First-principles data

crystal	space group	functional	remark	result	measured
MgFeCrO₄	P4₁22	HSE06 hybrid DFT	-	sizes of the largest moments within atomic spheres (Fe) 4.05 μB; sizes of the largest moments within atomic spheres (Cr) 2.48 μB; sizes of the largest moments within atomic spheres (O) 0.20 μB	-
Ba₃MnTi₂O₉	P3̄m1	HSE06 hybrid DFT	-	sizes of the largest moments within atomic spheres (Mn) 2.67 μB	-
Rb₃LiV₂F₉	C2/m	HSE06 hybrid DFT	-	sizes of the largest moments within atomic spheres (V) 1.88 μB	-
Mg2ScMoO6	P1	HSE06 hybrid DFT	-	sizes of the largest moments within atomic spheres (Mo) 0.48 μB	-
Ag₅Co₂F₁₂	C2/m	HSE06 hybrid DFT	-	sizes of the largest moments within atomic spheres (Co) 3.12 μB; sizes of the largest moments within atomic spheres (Ag) 0.58 μB; sizes of the largest moments within atomic spheres (F) 0.16 μB	-
Mn₆O₅F₇	C2	HSE06 hybrid DFT	-	sizes of the largest moments within atomic spheres (Mn) 3.99 μB; sizes of the largest moments within atomic spheres (F) 0.11 μB	-
Rb₃Mn₂Br₈	R3̄m	HSE06 hybrid DFT	-	sizes of the largest moments within atomic spheres (Mn) 4.25 μB	-
RbMgZnF6	Imma	HSE06 hybrid DFT	-	sizes of the largest moments within atomic spheres (Zn) 0.32 μB; sizes of the largest moments within atomic spheres (F) 0.17 μB	-
MnInBr₃	Pnma	HSE06 hybrid DFT	-	sizes of the largest moments within atomic spheres (Mn) 4.52 μB	-
Ce₂Br₅	P2₁/m	HSE06 hybrid DFT	-	sizes of the largest moments within atomic spheres (Ce) 1.18 μB	-
C₄H₄CuN₄O₆	Pmna	HSE06 hybrid DFT	-	sizes of the largest moments within atomic spheres (Cu) 0.72 μB	-
hexagonal CsNiF₃	P6₃/mmc	HSE06 hybrid DFT	-	sizes of the largest moments within atomic spheres (Ni) 1.75 μB	ordered moment = 2.26 μB (for Ni, neutron diffraction)
Cs₃Rb₃VBr₈	R3̄m	HSE06 hybrid DFT	-	sizes of the largest moments within atomic spheres (V) 2.65 μB	-
Ca₂MnTaO₆	P1̄	HSE06 hybrid DFT	-	sizes of the largest moments within atomic spheres (Mn) 3.29 μB	-
Cu2ZnB2O6	P21/c	HSE06 hybrid DFT	-	sizes of the largest moments within atomic spheres (Cu) 0.75 μB; sizes of the largest moments within atomic spheres (O) 0.14 μB	-
RbCeIn₂Cl₆	R3	HSE06 hybrid DFT	-	sizes of the largest moments within atomic spheres (Ce) 0.98 μB	-
TlRhF₅	C2/c	HSE06 hybrid DFT	-	sizes of the largest moments within atomic spheres (Rh) 0.58 μB	-
GeVMoO₆	Pc	HSE06 hybrid DFT	-	sizes of the largest moments within atomic spheres (Mo) 1.02 μB; sizes of the largest moments within atomic spheres (V) 0.88 μB	-
(NH₄)₂CrF₅·6H₂O	P3̄c1	HSE06 hybrid DFT	-	sizes of the largest moments within atomic spheres (Cr) 2.49 μB	-
Ca₂FeAlO₅	Ima2	HSE06 hybrid DFT	-	sizes of the largest moments within atomic spheres (Fe) 3.93 μB	-
green phase BaY₂CuO₅	-	HSE06 hybrid DFT	-	sizes of the largest moments within atomic spheres (Cu) 0.71 μB	ordered moment = 0.55 μB (orthorhombic Pnma, for Cu, neutron diffraction)
Ti₃RuTe₆	R3̄	HSE06 hybrid DFT	-	sizes of the largest moments within atomic spheres (Ti) 0.86 μB; sizes of the largest moments within atomic spheres (Ru) 0.12 μB	-
Mg₃₀CoFeO₃₂	P4/mmm	HSE06 hybrid DFT	-	sizes of the largest moments within atomic spheres (Fe) 3.46 μB; sizes of the largest moments within atomic spheres (Co) 2.59 μB	-
C₅H₃ClCuN₂O₂	Pc	HSE06 hybrid DFT	-	sizes of the largest moments within atomic spheres (Cu) 0.72 μB	-
K₃Ce₂EuO₆	C2/m	HSE06 hybrid DFT	-	sizes of the largest moments within atomic spheres (Eu) 6.07 μB; sizes of the largest moments within atomic spheres (Ce) 0.87 μB	-
BaTmFe₄O₇	P2₁	HSE06 hybrid DFT	4f moments left out	sizes of the largest moments within atomic spheres (Fe) 3.75 μB; sizes of the largest moments within atomic spheres (O) 0.20 μB	-
PbRhTeO₆	P3̄1c	HSE06 hybrid DFT	-	sizes of the largest moments within atomic spheres (Rh) 0.52 μB; sizes of the largest moments within atomic spheres (O) 0.12 μB	-
BaRhF6	R-3	HSE06 hybrid DFT	-	sizes of the largest moments within atomic spheres (Rh) 0.63 μB	-
C₂H₅CuO₄P	P2₁/c	HSE06 hybrid DFT	-	sizes of the largest moments within atomic spheres (Cu) 0.78 μB	-
AgNiF₂	R3̄m	HSE06 hybrid DFT	-	sizes of the largest moments within atomic spheres (Ni) 1.74 μB; sizes of the largest moments within atomic spheres (F) 0.10 μB	-
LaMnO3	P63/mmc	HSE06 hybrid DFT	-	sizes of the largest moments within atomic spheres (Mn) 3.29 μB	LaMnO3 (Pnma): ordered moment = 3.87 μB (for Mn)
Cs₂Cu₂NbTe₄	C222	HSE06 hybrid DFT	-	sizes of the largest moments within atomic spheres (Nb) 0.66 μB	-